Ni4Zn3Ge(100) surface (I4/mmm, no. 139) (NSP calculation) was studied in r2SCAN meta-GGA, where its electron work function equals 4.73 eV.
ZrNiGa(11-21) surface (P-62m, no. 189) (terminated by 2 Ni over 2 Zr) was studied in r2SCAN meta-GGA, where its electron work function equals 4.03 eV.
Within HISS, Cr3CN(110) surface (Cmcm, no. 63) (7.9-Å-thick slab) is found to have an electron work function of 3.62 eV.
Within r2SCAN meta-GGA, Hf5AlSn2(100) surface (I4/mcm, no. 140) (terminated by Hf over Sn) is found to have an electron work function of 4.30 eV.
Within r2SCAN+rVV10, SbTeSe3(001) surface (P21/m, no. 11) (terminated by a half-occupied layer of Te over Se) is found to have an electron work function of 5.17 eV.
Within r2SCAN+D3(BJ), the (100) surface of Zn7Al (I4/mmm) (9.7 Å film) is found to have an electron work function of 4.50 eV.
Within r2SCAN meta-GGA, the (11-1) surface of Ru2O5 (C2/c) is found to have an electron work function of 6.64 eV.
SrAu2Ge2(001) surface (I4/mmm, no. 139) (terminated by a half-occupied layer of Sr over Ge) was studied in r2SCAN meta-GGA, where its electron work function equals 2.26 eV.
CoNi2Zn(100) surface (I4/mmm, no. 139) (3.5-Å-thick slab) was studied in r2SCAN+rVV10, where its electron work function equals 4.71 eV.
Within r2SCAN meta-GGA, Ir8Pt(100) surface (I4/mmm, no. 139) (12.2-Å-thick slab) is found to have an electron work function of 4.93 eV.
Within r2SCAN meta-GGA, the (010) surface of MgMnV(PO4)2F2 (P-1) (ending in 3 O over P) is found to have an electron work function of 5.48 eV.
Within DFT (PBEsol), TaW4Mo5(101) surface (P4/mmm, no. 123) (6.2-Å-thick slab) is found to have an electron work function of 3.99 eV.
SrCeI4(110) surface (C2/c, no. 15) (terminated by SrI over I) was studied in r2SCAN meta-GGA, where its electron work function equals 2.71 eV.
The (010) surface of Sc5MoN6 (C2/m) (4.7 Å film) was studied in r2SCAN+SOC, where its electron work function equals 2.34 eV.
Within DFT (PBEsol), the (112) surface of TaCoSi (Pnma) (no spin) is found to have an electron work function of 4.68 eV.
In experiments on Ga (Cmce), the work function is 4.2 eV. gallium-I(001) surface (terminated by Ga over Ga) was studied in r2SCAN meta-GGA, where its electron work function equals 4.15 eV.
Ti2PdC(10-11) surface (P63/mmc, no. 194) (terminated by Pd over Ti and C) was studied in r2SCAN meta-GGA, where its electron work function equals 4.19 eV.
W3P(110) surface (I-42m, no. 121) (terminated by W over 2 W) was studied in r2SCAN meta-GGA, where its electron work function equals 4.18 eV.
Rh2NiIn3(10-10) surface (P-3m1, no. 164) (7.8-Å-thick slab) was studied in DFT (PBEsol), where its electron work function equals 4.49 eV.
MnIr2(100) surface (Cm, no. 8) (terminated by Ir over Mn) was studied in r2SCAN meta-GGA, where its electron work function equals 4.86 eV.
Ta5B2P(001) surface (I4/mcm, no. 140) (terminated by P over 2 Ta) was studied in r2SCAN meta-GGA, where its electron work function equals 4.47 eV.
BaNiSn2Ge(112) surface (I4mm, no. 107) (terminated by Ni over BaSn2) was studied in r2SCAN meta-GGA, where its electron work function equals 3.53 eV.
YPd2Cu2Ag(110) surface (Imm2, no. 44) was studied in r2SCAN meta-GGA, where its electron work function equals 4.41 eV.
Within vdW-DF3-opt1, La2Cu2O5(100) surface (Pbam, no. 55) (8.1-Å-thick slab) is found to have an electron work function of 3.71 eV.